First-principles data

## Mg1 Na3 Nb1 O5 [P2/c]
HSE06 results
calculated band gap: 4.53 eV

## Co2 Ge2 La1 [I4/mmm]
PBE results
calculated band gap: 0.00 eV

## Mg1 O2 Zn1 [P3m1], +2% (0001) biaxial strain
PBEsol results
calculated band gap: 1.72 eV
expt.: Mg1 O2 Zn1 (alloy, P63mc): band gap 4.5 eV (film)

## Li2BiCuCl6 [R3]
HSE06 results
calculated band gap: 3.61 eV

## B1 Ga1 N1 P1 [P3m1], +1.2% (0001) biaxial strain
AM05 results
calculated band gap: 0.43 eV

## Cl6 Cs2 Ga1 Tl1 [Fm3̄m]
PBE results
calculated band gap: 2.41 eV

## Ca3SnO [P63/mmc]
HSE06 results
calculated band gap: 0.80 eV

## F7 Fe1 Na1 Ni1 [C2/c]
r2SCAN+U results
calculated band gap: 1.81 eV